Task: estimate the HSE06 result for GaZn2SrSi [I4mm, no. 107].
Answer: min. optical phonon freq. at Γ (imag. as negative) 88.20 cm^-1

Q: What does HSE06 give for Hf2SnSb3 [P-4m2] (+2.25% biaxial strain in the (100) plane)?
A: The min. optical phonon freq. at Γ (imag. as negative) is 47.88 cm^-1.

Q: What does PBEsol give for ScGaN2 [Cm] (+2% uniaxial strain along [010], other dimensions held)?
A: The min. optical phonon freq. at Γ (imag. as negative) is 129.9 cm^-1.

Q: What does PET-MAD-S 1.6 (machine-learned potential) give for CuCa2O3 [Immm, no. 71] (+1.5% uniaxial strain along [001], other dimensions held)?
A: The min. optical phonon freq. at Γ (imag. as negative) is 162.0 cm^-1.

Q: What does PBEsol give for Ru2MoTi3 [P4/mmm, no. 123] (on the lattice of Zr3MoRu2)?
A: The min. optical phonon freq. at Γ (imag. as negative) is 80.82 cm^-1.

Q: What does HSE06 give for BiZn3Sr3As2H3 [R3, no. 146] (at 10 GPa)?
A: The min. optical phonon freq. at Γ (imag. as negative) is 80.59 cm^-1.

Q: What does MACE-MPA-0 (machine-learned potential) give for ZnCdSi2SbP3 [P1, no. 1] (at 2 GPa)?
A: The min. optical phonon freq. at Γ (imag. as negative) is 61.03 cm^-1.

Task: estimate the PET-MAD-S 1.6 (machine-learned potential) result for RuWVTa [P4mm, no. 99].
Answer: min. optical phonon freq. at Γ (imag. as negative) 127.6 cm^-1

Q: What does PBE0 give for GaAsSSe3 [P1, no. 1]?
A: The min. optical phonon freq. at Γ (imag. as negative) is 49.90 cm^-1.

Task: estimate the PBEsol result for Al2Zn4Ba2SiGe [Amm2, no. 38] (-2.25% uniaxial strain along [001], other dimensions held).
Answer: min. optical phonon freq. at Γ (imag. as negative) 51.60 cm^-1

Q: What does r2SCAN give for ZnY3N [Pmmm]?
A: The min. optical phonon freq. at Γ (imag. as negative) is 65.69 cm^-1.

Q: What does HSE06 give for CuV3 [Cmmm, no. 65] (at 10 GPa)?
A: The min. optical phonon freq. at Γ (imag. as negative) is 87.99 cm^-1.

Q: What does HSE06 give for L12 Pt3Zr (-0.75% biaxial strain in the (001) plane)?
A: The min. optical phonon freq. at Γ (imag. as negative) is 113.4 cm^-1.

Q: What does PET-OMAD-S (machine-learned potential) give for AuGaSiSe4 [I-4]?
A: The min. optical phonon freq. at Γ (imag. as negative) is 34.05 cm^-1.

Task: estimate the vdW-DF3-opt1 result for Te [P3121] (+3% shear strain between [0001] and [1-100]) (remark: doubtful: it relaxed to a cell whose proportions differ from the given one's by over 8%).
Answer: min. optical phonon freq. at Γ (imag. as negative) 79.02 cm^-1

Q: What does r2SCAN give for Cd2Ca2AsS2Cl [Imm2, no. 44]?
A: The min. optical phonon freq. at Γ (imag. as negative) is -33.36 cm^-1.

Task: estimate the PBEsol result for InAuS2 [Pmn21, no. 31].
Answer: min. optical phonon freq. at Γ (imag. as negative) -30.82 cm^-1

Q: What does r2SCAN give for Ba2BiNbO6 [C2/m] (+1.6% uniaxial strain along [001])?
A: The min. optical phonon freq. at Γ (imag. as negative) is -35.66 cm^-1, the direction-averaged optical dielectric constant is 5.484 and the long-wavelength index of refraction (isotropic average) is 2.342.

Q: What does PBEsol give for Mo3W [Cmmm, no. 65]?
A: The min. optical phonon freq. at Γ (imag. as negative) is 103.8 cm^-1, the electron-phonon coupling strength λ is 0.390 and the mean free path of electrons at 300 K is 13.21 nm.

Task: estimate the PBEsol result for anatase TiO2 [I41/amd].
Answer: min. optical phonon freq. at Γ (imag. as negative) 134.6 cm^-1, orientation-averaged phonon thermal conductivity at 300 K 9.731 W/m-K, phonon thermal conductivity κph in the plane normal to c at 300 K 11.82 W/m-K and average lattice thermal conductivity of the isotopically pure crystal at 300 K 9.761 W/m-K
As measured, TiO2 (I41/amd) has a thermal conductivity of 13.9 W/(m K) (film, 345 nm, in the basal plane, 295 K, beam-offset time-domain thermoreflectance). As measured, TiO2 (anatase, I41/amd) has a thermal conductivity of 5.7 W/(m K) (300 nm polycrystalline sputtered film, through-thickness, electrical conductivity below 3 S/m, pulsed light heating thermoreflectance).

Q: What does BEEF-vdW give for Ga2Ni3Ba [P6/mmm, no. 191]?
A: The min. optical phonon freq. at Γ (imag. as negative) is 26.24 cm^-1.

Q: What does PBEsol give for BiInO4 [P2/c, no. 13]?
A: The min. optical phonon freq. at Γ (imag. as negative) is 99.17 cm^-1.

Task: estimate the r2SCAN result for CuCo2Nb [Fm-3m, no. 225] (+1.5% biaxial strain in the (001) plane).
Answer: min. optical phonon freq. at Γ (imag. as negative) 204.9 cm^-1

Q: What does r2SCAN give for Lu2O2Te [P-3m1, no. 164] (+1% biaxial strain in the (10-10) plane)?
A: The min. optical phonon freq. at Γ (imag. as negative) is 96.55 cm^-1.

Q: What does PET-OMAD-S (machine-learned potential) give for CoTa2 [I4/mcm, no. 140] (-3% biaxial strain in the (001) plane, other dimensions held)?
A: The min. optical phonon freq. at Γ (imag. as negative) is 113.1 cm^-1.

Task: estimate the r2SCAN result for CdZn3O4 [P-4m2] (-1% uniaxial strain along [001]).
Answer: min. optical phonon freq. at Γ (imag. as negative) 65.08 cm^-1

Task: estimate the SevenNet-l3i5 (machine-learned potential) result for zinc-blende SiGe (+0.75% uniaxial strain along [110]).
Answer: min. optical phonon freq. at Γ (imag. as negative) 334.2 cm^-1

Task: estimate the PBEsol result for GdTaO4 [P2/c].
Answer: min. optical phonon freq. at Γ (imag. as negative) 105.7 cm^-1

Q: What does HSE06 give for AlNiRuTa [F-43m, no. 216]?
A: The min. optical phonon freq. at Γ (imag. as negative) is 143.3 cm^-1.

Task: estimate the PBEsol result for HfW2N [P4/nmm].
Answer: min. optical phonon freq. at Γ (imag. as negative) 83.87 cm^-1

Q: What does MACE-MPA-0 (machine-learned potential) give for Cd4BeSe5 [I-4, no. 82]?
A: The min. optical phonon freq. at Γ (imag. as negative) is 48.45 cm^-1.

Q: What does PBEsol give for FeGe2 [I4/mcm]?
A: The min. optical phonon freq. at Γ (imag. as negative) is 142.7 cm^-1.